According to r2SCAN+rVV10, BiCl3 (space group P63) has a volume per atom of 25.6 Å3/atom. Experimentally, BiCl3 (Pna21) has a volume of 27.58 Å³/atom (diffraction).
At the PBE level, IrAsS (space group No. 29) shows a volume per atom of 16.6 Å3/atom.
At the PET-OMAD-S (machine-learned potential) level, hcp Re (ε_biax = +1.2% in the (0001) plane) shows a volume per atom of 14.7 Å3/atom. Experimentally, unstrained Re (P63/mmc) has a volume of 14.71 Å³/atom (diffraction).
According to r2SCAN+rVV10, zinc-blende AlP (space group F-43m) has a volume per atom of 20.5 Å3/atom.
At the HSEsol level, Li2CdI4 (space group No. 121) shows a volume per atom of 36.2 Å3/atom.
According to SevenNet-0 (machine-learned potential), TaMoC2 (space group No. 44) has a volume per atom of 11.1 Å3/atom.
According to r2SCAN, NaGaCr2O8 (space group No. 12) has a volume per atom of 13.1 Å3/atom.
According to r2SCAN, CO2 (space group No. 96) has a volume per atom of 7.5 Å3/atom. Experiment gives CO2 (Pa-3) a volume of 14.82 Å³/atom (150 K, diffraction).
At the r2SCAN level, CaSn4 (space group No. 65) shows a volume per atom of 27.0 Å3/atom.
At the r2SCAN level, MoP3 (space group No. 11) (spin-restricted) shows a volume per atom of 16.5 Å3/atom.
According to r2SCAN, Y4MgRh6Ge6 (space group Im-3m) has a volume per atom of 18.0 Å3/atom.
According to PBE, ZrTiC2 (space group No. 123) has a volume per atom of 11.7 Å3/atom.
According to r2SCAN+rVV10, CaPbTi2O6 (space group No. 26) has a volume per atom of 11.7 Å3/atom.
According to PBEsol, HfRuPtSi2 (space group No. 119) has a volume per atom of 15.2 Å3/atom.
According to HSE06, Li2AgSb (space group No. 216) has a volume per atom of 18.1 Å3/atom. As measured, Li2AgSb (F-43m) has a volume of 17.83 Å³/atom (diffraction).
At the r2SCAN+rVV10 level, AgBi(IO3)4 (space group No. 9) shows a volume per atom of 15.4 Å3/atom.